First-principles data

According to DFT-PBEsol, ZrTaN$_2$ [#164] has a lowest optical phonon at the zone centre (negative if imaginary) of 145.8 cm⁻¹, a mean linear thermal expansion coefficient at 300 K of 6.369 10⁻⁶/K, a thermal expansion coefficient across the c axis at 300 K of 9.079 10⁻⁶/K, a thermal expansion coefficient along the c axis at 300 K of 0.949 10⁻⁶/K, a mean Grüneisen parameter at 300 K of 1.873 and a heat capacity at constant pressure at 300 K of 81.28 J/(mol K).

According to DFT (r2SCAN), LaPtGeSi$_2$ [#107] has an energy above hull of 42 meV/atom, a cohesive energy of 5.41 eV/atom, a states at Fermi level of 0.24 per eV per atom, an unenhanced Sommerfeld coefficient of 2.75 mJ/(mol K²), a density of 8.06 g/cm³ and a formation energy with spin-orbit coupling of -0.840 eV/atom.

According to r²SCAN+U, Ag7MnF12 [P-1] has an energy above hull of 25 meV/atom, a states at Fermi level of 0.13 per eV per atom, an unenhanced Sommerfeld coefficient of 6.0 mJ/(mol K²) and a density of 6.28 g/cm³.

At the DFT (r2SCAN) level, Ti$_9$C$_2$O$_4$ [#165] shows an energy above hull of 66 meV/atom, a cohesive energy of 6.39 eV/atom, a states at Fermi level of 0.45 per eV per atom, an unenhanced Sommerfeld coefficient of 15.8 mJ/(mol K²) and a density of 5.06 g/cm³.

At the DFT (r2SCAN) level, Mn5Si3-type Zr5Si3 [P63/mcm] shows an electron phonon coupling lambda of 0.26, a three lowest branches share of lambda of 8 %, a superconducting temperature of 0.00 K, a superconducting temperature anisotropic of 0.00 K, a Sommerfeld coefficient with phonon enhancement of 8.3 mJ/(K² mol of formula units) and a states of both spins at Fermi level of 0.35 per eV per atom. Measurements on it find a Sommerfeld coefficient of 23.36 mJ/(mol K²) (low-temperature specific heat).

At the DFT (r2SCAN) level, Mg$_2$Ir$_5$BeB$_2$ [#127] shows an energy above hull of 0.0 meV/atom, a cohesive energy of 6.08 eV/atom, a states at Fermi level of 0.35 per eV per atom, an unenhanced Sommerfeld coefficient of 8.3 mJ/(mol K²), a density of 14.15 g/cm³ and a formation energy with spin-orbit coupling of -0.538 eV/atom.

According to DFT (r2SCAN), La₃AgSnS₇ [P6₃] has a vibrational entropy (50 K) of 49 J/(mol K), a vibrational entropy (100 K) of 143 J/(mol K), a vibrational entropy (200 K) of 298 J/(mol K), a vibrational entropy (298 K) of 404 J/(mol K), a vibrational entropy (600 K) of 606 J/(mol K) and a vibrational entropy (1000 K) of 757 J/(mol K).

According to PBEsol+DMFT, Y$_2$PdAg [#225] (remark: doubtful: the k-mesh, or the interpolation on it, may be too coarse) has an electronic heat capacity coefficient γ of 7.604 mJ/(mol K²).

At the DFT (r2SCAN) level, GaCr$_4$Se$_8$ [#216] shows an isochoric heat capacity (50 K) of 92 J/(mol K), an isochoric heat capacity (100 K) of 204 J/(mol K), an isochoric heat capacity (200 K) of 283 J/(mol K), an isochoric heat capacity (298 K) of 306 J/(mol K), an isochoric heat capacity (600 K) of 320 J/(mol K) and an isochoric heat capacity (1000 K) of 322 J/(mol K).

According to DFT (r2SCAN), BaRh3Ge6 [Cmcm] has an energy above hull of 56 meV/atom, a cohesive energy of 4.63 eV/atom, a states at Fermi level of 0.34 per eV per atom, an unenhanced Sommerfeld coefficient of 8.0 mJ/(mol K²) and a density of 7.54 g/cm³.

At the a learned potential, harmonic, at constant volume, without any electrons' part, on a structure that the potential relaxed and DFT didn't level, YIr$_2$Ga$_2$ [#129] shows a harmonic heat capacity at 298 K by a learned potential of 118.5 J/(mol K).

At the DFT (r2SCAN) level, Sr$_3$CaGa [#136] shows an energy above hull of 44 meV/atom, a cohesive energy of 2.24 eV/atom, a states at Fermi level of 0.81 per eV per atom, an unenhanced Sommerfeld coefficient of 9.60 mJ/(mol K²) and a density of 2.86 g/cm³.

According to DFT (r2SCAN), Ca$_2$MgZn$_4$Al$_3$ [#115] has an energy above hull of 53 meV/atom, a cohesive energy of 2.50 eV/atom, a states at Fermi level of 0.40 per eV per atom, an unenhanced Sommerfeld coefficient of 9.5 mJ/(mol K²) and a density of 3.70 g/cm³.

According to DFT (r2SCAN), MoAs$_4$ [#15] has an energy above hull of 66 meV/atom, a cohesive energy of 3.52 eV/atom, a states at Fermi level of 0.14 per eV per atom, an unenhanced Sommerfeld coefficient of 1.65 mJ/(mol K²) and a density of 6.64 g/cm³.

At the DFT (r2SCAN) level, EuRh2As2 [I4/mmm] shows an energy above hull of 0.0 meV/atom, a cohesive energy of 4.68 eV/atom, a states at Fermi level of 0.52 per eV per atom, an unenhanced Sommerfeld coefficient of 6.20 mJ/(mol K²) and a density of 8.82 g/cm³.

At the DFT (r2SCAN) level, G-phase Hf$_6$Co$_{16}$Si$_7$ shows an isochoric heat capacity (50 K) of 104 J/(mol K), an isochoric heat capacity (100 K) of 328 J/(mol K), an isochoric heat capacity (200 K) of 563 J/(mol K), an isochoric heat capacity (298 K) of 641 J/(mol K), an isochoric heat capacity (600 K) of 702 J/(mol K) and an isochoric heat capacity (1000 K) of 716 J/(mol K).

According to DFT (r2SCAN), CaBi(AsO$_4$)$_2$ [#82] has an energy above hull of 73 meV/atom, a cohesive energy of 4.42 eV/atom, a states at Fermi level of 0.45 per eV per atom, an unenhanced Sommerfeld coefficient of 12.6 mJ/(mol K²), a density of 6.07 g/cm³ and a formation energy with spin-orbit coupling of -1.640 eV/atom.

At the PBEsol+DMFT level, NbVAu$_2$ [#123] shows an electronic heat capacity coefficient γ of 18.372 mJ/(mol K²).

At the DFT (r2SCAN) level, Cu$_2$AgZn$_2$ [#127] shows an energy above hull of 58 meV/atom, a cohesive energy of 2.75 eV/atom, a states at Fermi level of 0.24 per eV per atom, an unenhanced Sommerfeld coefficient of 2.85 mJ/(mol K²) and a density of 8.87 g/cm³.

At the DFT (r2SCAN) level, Sr$_2$Ca$_3$Si$_4$ [#14] shows an energy above hull of 39 meV/atom, a cohesive energy of 3.70 eV/atom, a states at Fermi level of 0.76 per eV per atom, an unenhanced Sommerfeld coefficient of 16.02 mJ/(mol K²) and a density of 2.75 g/cm³.

At the r²SCAN+rVV10 level, DySc$_2$In$_3$Te$_6$ [#12] (remark: 4f levels left out) shows an energy above hull of 25 meV/atom, a states at Fermi level of 0.09 per eV per atom, an unenhanced Sommerfeld coefficient of 2.5 mJ/(mol K²), a density of 6.08 g/cm³ and a formation energy with spin-orbit coupling of -1.021 eV/atom.

At the r²SCAN+U level, W$_{18}$O$_{49}$ [#10] shows an energy above hull of 8 meV/atom, a states at Fermi level of 0.09 per eV per atom, an unenhanced Sommerfeld coefficient of 14.7 mJ/(mol K²), a density of 7.66 g/cm³ and a states at Fermi level with spin-orbit coupling of 0.10 per eV per atom. In experiments on it, the density is 7.78 g/cm³ (monoclinic, X-ray density).

At the DFT (r2SCAN) level, CsK4Pd3F12 [Im-3] shows an energy above hull of 72 meV/atom, a cohesive energy of 3.59 eV/atom, a states at Fermi level of 0.56 per eV per atom, an unenhanced Sommerfeld coefficient of 26.4 mJ/(mol K²) and a density of 3.74 g/cm³.

At the r²SCAN+rVV10 level, ordered In$_{0.5}$Al$_{0.5}$Bi [#122] shows an energy above hull of 13 meV/atom, a cohesive energy of 2.88 eV/atom, a states at Fermi level of 0.003 per eV per atom, an unenhanced Sommerfeld coefficient of 0.016 mJ/(mol K²), a density of 6.70 g/cm³ and a formation energy with spin-orbit coupling of 0.017 eV/atom.

At the PET-OMAD-S (machine-learned potential) level, cristobalite-type BPO4 [I-4] (at 12 GPa) shows a lowest optical phonon at the zone centre (negative if imaginary) of 278.1 cm⁻¹, a mean linear thermal expansion coefficient at 300 K of 6.033 10⁻⁶/K, a mean Grüneisen parameter at 300 K of 0.761, a heat capacity at constant pressure at 300 K of 76.32 J/(mol K) and an entropy at 298.15 K of 57.594 J/(mol K). Experiment gives BPO4 (I-4) at ambient pressure a linear thermal expansion coefficient of 9 10⁻⁶/K (298 to 1273 K).

At the r²SCAN+rVV10 level, Pr$_2$Y$_2$BBr$_5$ [#12] shows an energy above hull of 14 meV/atom, a states at Fermi level of 0.34 per eV per atom, an unenhanced Sommerfeld coefficient of 8.1 mJ/(mol K²) and a density of 4.95 g/cm³.

At the PBEsol+DMFT level, Nb$_2$PtAl$_3$ [#65] (biaxial ε$_∥$ = -1%, (001) plane) shows an electronic heat capacity coefficient γ of 3.834 mJ/(mol K²).

At the PBEsol+DMFT at 600 K with a fixed double counting, paramagnetic level, NbAs2 [C2/m] shows a paramagnet's gap by DMFT of 0.0 eV, a mass enhancement by DMFT of 1.06, an electronic heat capacity coefficient γ by DMFT, per formula unit of 0.6 mJ/(mol K²), an instantaneous local moment by DMFT of 1.711 μB and a lasting local moment by DMFT of 0.05 μB. In the lab, NbAs2 (C2/m) shows a band gap of 0 eV (a metal, no gap) and a Sommerfeld coefficient of 0.45 mJ/(mol K²) (from the specific heat, on a single crystal).

According to DFT (r2SCAN), V$_2$IrPd$_3$ [#25] has an energy above hull of 78 meV/atom, a cohesive energy of 5.10 eV/atom, a states at Fermi level of 0.73 per eV per atom, an unenhanced Sommerfeld coefficient of 10.32 mJ/(mol K²), a density of 11.92 g/cm³ and a formation energy with spin-orbit coupling of -0.307 eV/atom.

According to DFT (r2SCAN), Fe$_4$Si [#87] has an energy above hull of 61 meV/atom, a cohesive energy of 4.79 eV/atom, a states at Fermi level of 0.47 per eV per atom, an unenhanced Sommerfeld coefficient of 5.50 mJ/(mol K²) and a density of 7.19 g/cm³.

At the DFT (r2SCAN) level, Sc6CuIn5 [Cmmm] shows an energy above hull of 48 meV/atom, a cohesive energy of 3.81 eV/atom, a states at Fermi level of 0.53 per eV per atom, an unenhanced Sommerfeld coefficient of 14.9 mJ/(mol K²) and a density of 5.86 g/cm³.

At the DFT (r2SCAN) level, YPd$_2$Au$_6$ [#12] shows an energy above hull of 22 meV/atom, a cohesive energy of 4.05 eV/atom, a states at Fermi level of 0.27 per eV per atom, an unenhanced Sommerfeld coefficient of 5.76 mJ/(mol K²), a density of 15.39 g/cm³ and a formation energy with spin-orbit coupling of -0.402 eV/atom.